Calculated properties

With HSE06, we obtain for IrP4 [P2_1/c] a calculated band gap with spin-orbit coupling of 0.00 eV.
With r2SCAN+D3(BJ), we obtain for Si2HCl5 [P2_1/c] (at p = 1 GPa) a calculated smallest direct gap of 5.187 eV.
With r2SCAN+rVV10, we obtain for Im-3m Cs(110) on Fd-3m La2Hf2O7(110) (remark: this method failed a lab check: work of separation) a work of separation of 0.345 J/m².
Calculations on Ru3PuBa4O12 [R-3m] with r2SCAN yield a calculated band gap of 0.0 eV.
Calculations on In2Pd8Ti [C2/m] with r2SCAN yield a states at the Fermi level per eV per atom of its element (Ti 3d) of 1.28, a states at the Fermi level per eV per atom of its element (Pd 4d) of 0.28, a states at the Fermi level per eV per atom of its element (In 5s) of 0.10 and a states at the Fermi level per eV per atom of its element (In 5p) of 0.36.
Calculations on Zn2TeSe [P-4m2] with a thermal average over PBEsol's bands (fitted to HSE06's, with spin-orbit coupling) yield an electrons' conductivity mass on HSE06's bands of 0.150 mₑ.
Calculations on hole-type charge carriers in GaSrAs [Pnma] with HSE06 with spin–orbit coupling yield a Seebeck coefficient at 300 K (doping 1e+18 per cm³) of 37 μV/K, a Seebeck coefficient at 300 K (doping 1e+19 per cm³) of 45 μV/K, a Seebeck coefficient at 300 K (doping 1e+20 per cm³) of 49 μV/K and a Seebeck coefficient at 300 K (doping 1e+21 per cm³) of 11 μV/K.
Calculations on KFr2Br3 [P-3m1] with r2SCAN yield a mean electronic relative permittivity of 2.533, a long-wavelength refractive index (mean over directions) of 1.591 and a birefringence (extraordinary less ordinary index) of 0.012.
With r2SCAN with HSE06 band edges, we obtain for interstitial P in In3GaP4 [P-43m] (in the growth that favours it most) a formation energy with Fermi level at valence band top (charge +3) of 1.99 eV, a formation energy with Fermi level at valence band top (charge +2) of 2.25 eV, a formation energy with Fermi level at valence band top (charge +1) of 1.79 eV, a formation energy with Fermi level at valence band top (charge 0) of 2.81 eV and a formation energy with Fermi level at valence band top (charge -1) of 4.16 eV.
With HSE06, we obtain for Cd3O2F2 [P2_1/c] a calculated band gap of 2.4 eV.
With r2SCAN+U, we obtain for NiRuF6 [R-3] an elastic constant (C15) of 0.6 GPa.
Calculations on PdMgAs [P4/nmm] with r2SCAN (remark: metallic, and in good metals electrons carry most of the heat) yield a bulk over shear modulus of 3.02, a longitudinal sound speed of 4.49 km/s, a transverse sound speed of 2.15 km/s, a mean sound speed of 2.42 km/s, a Debye temperature of 276 K and a minimum lattice thermal conductivity of 0.72 W/(m K).
Calculations on TiNbSi [I4mm] with PBEsol+DMFT yield a largest lasting moment of a d shell in the paramagnet of 0.160 μB, a largest instantaneous moment of a d shell of 1.750 μB and a mass enhancement of the quasiparticles of 1.148.
With r2SCAN, we obtain for Bi3Cd2Mg2K [R-3m] a lowest optical phonon at the zone centre (negative if imaginary) of 28.20 cm⁻¹.
With r2SCAN with HSE06 band edges, we obtain for Ag3Sb on CdTe(001) (remark: this method failed its lab check) an electron barrier of 0.65 eV and a hole barrier of 0.59 eV.
With MEAM (force field), we obtain for hcp Ni a bulk modulus of 187 GPa. In experiments on Ni (Fm-3m), the bulk modulus is 186 GPa.